Simulation summary

## orthorhombic diruthenium trisilicide
rev-vdW-DF2 results
a-axis length: 11.109 angstrom
b lattice parameter: 8.987 angstrom
c-axis lattice parameter: 5.559 angstrom
measured: a = 10.991, b = 8.905, c = 5.495 Å (diffraction, on the paper's own axes)

## LaPt2Ge [Pnma]
r²SCAN results
a-axis length: 7.682 angstrom
b lattice parameter: 6.948 angstrom
c-axis lattice parameter: 5.987 angstrom
volumetric mass density: 12.51 g cm⁻³
average nearest-neighbor distance: 2.671 angstrom
shortest interatomic contact: 2.539 angstrom

## ordered In2S1.5Se1.5 [#5], substitutional As impurity at the Se site (As_Se) (site 2 of 2), 1 in every 9 substituted
r²SCAN results
a-axis length: 11.76 angstrom
b lattice parameter: 6.792 angstrom
c-axis lattice parameter: 7.159 angstrom
average nearest-neighbor distance at the 4-coordinate dopant site: 2.721 angstrom
ΔV/V (per-atom volumes): 0.128 %

## C10H8Cl2CuI2N2 [#2]
r²SCAN+D3(BJ) results
a-axis length: 4.038 angstrom
b lattice parameter: 8.367 angstrom
c-axis lattice parameter: 10.06 angstrom
volumetric mass density: 2.701 g cm⁻³
average nearest-neighbor distance: 1.341 angstrom
measured: a = 4.01, b = 8.489, c = 10.14 Å (single crystal, 120 K, single-crystal X-ray diffraction, on the paper's own axes)

## Be2Sn2P3Bi [P1]
HSE results
a-axis length: 5.600 angstrom
b lattice parameter: 5.601 angstrom
c-axis lattice parameter: 6.833 angstrom
volumetric mass density: 5.267 g cm⁻³
average nearest-neighbor distance: 2.315 angstrom
mean Bi–neighbor distance (2 nearest neighbors): 2.492 angstrom

## Sr4SnO6 [#167], substitutional Bi impurity at the Sn site (Bi_Sn), 1 in every 4 substituted
HSE results
a-axis length: 9.963 angstrom
c-axis lattice parameter: 12.06 angstrom
average nearest-neighbor distance at the 6-coordinate dopant site: 2.236 angstrom
ΔV/V (per-atom volumes): 1.758 %

## Cs2In2(Te4O10)(TeO3)2 [P-1]
optB88-vdW results
a-axis length: 5.855 angstrom
b lattice parameter: 7.768 angstrom
c-axis lattice parameter: 11.315 angstrom
angle between the b and c axes: 79.83 degrees
unit-cell angle β: 89.34 degrees
angle between the a and b axes: 68.73 degrees

## AgHg2BSe4 [I-4]
r²SCAN results
a-axis length: 5.808 angstrom
c-axis lattice parameter: 11.45 angstrom
volumetric mass density: 7.186 g cm⁻³
average nearest-neighbor distance: 2.303 angstrom
shortest Hg–X distance (X in the first shell): 2.675 angstrom
distance from Hg to its farthest first-shell neighbor: 2.732 angstrom

## kyanite (Al2SiO5) [#2], substitutional In impurity at the Si site (In_Si) (site 1 of 2), 1 in every 4 substituted
HSE results
a-axis length: 5.669 angstrom
b lattice parameter: 7.332 angstrom
c-axis lattice parameter: 7.970 angstrom
average nearest-neighbor distance at the 4-coordinate dopant site: 1.992 angstrom
ΔV/V (per-atom volumes): 5.536 %

## Hf2MnS4 [#12]
r²SCAN results
a-axis length: 13.59 angstrom
b lattice parameter: 3.568 angstrom
c-axis lattice parameter: 6.178 angstrom
volumetric mass density: 6.706 g cm⁻³
average nearest-neighbor distance: 2.534 angstrom
cell angle beta (conventional cell): 116.7 degrees

## MgHf2In3 [#123]
r²SCAN results
a-axis length: 3.126 angstrom
c-axis lattice parameter: 13.32 angstrom
volumetric mass density: 9.256 g cm⁻³
average nearest-neighbor distance: 3.112 angstrom
mean Hf–neighbor distance (12 nearest neighbors): 3.120 angstrom

## CoNi4Al5 [#156]
GGA-PBEsol results
a-axis length: 2.712 angstrom
c-axis lattice parameter: 19.61 angstrom
volumetric mass density: 5.699 g cm⁻³
average nearest-neighbor distance: 2.419 angstrom
shortest Al–X distance (X in the first shell): 2.401 angstrom
distance from Al to its farthest first-shell neighbor: 2.816 angstrom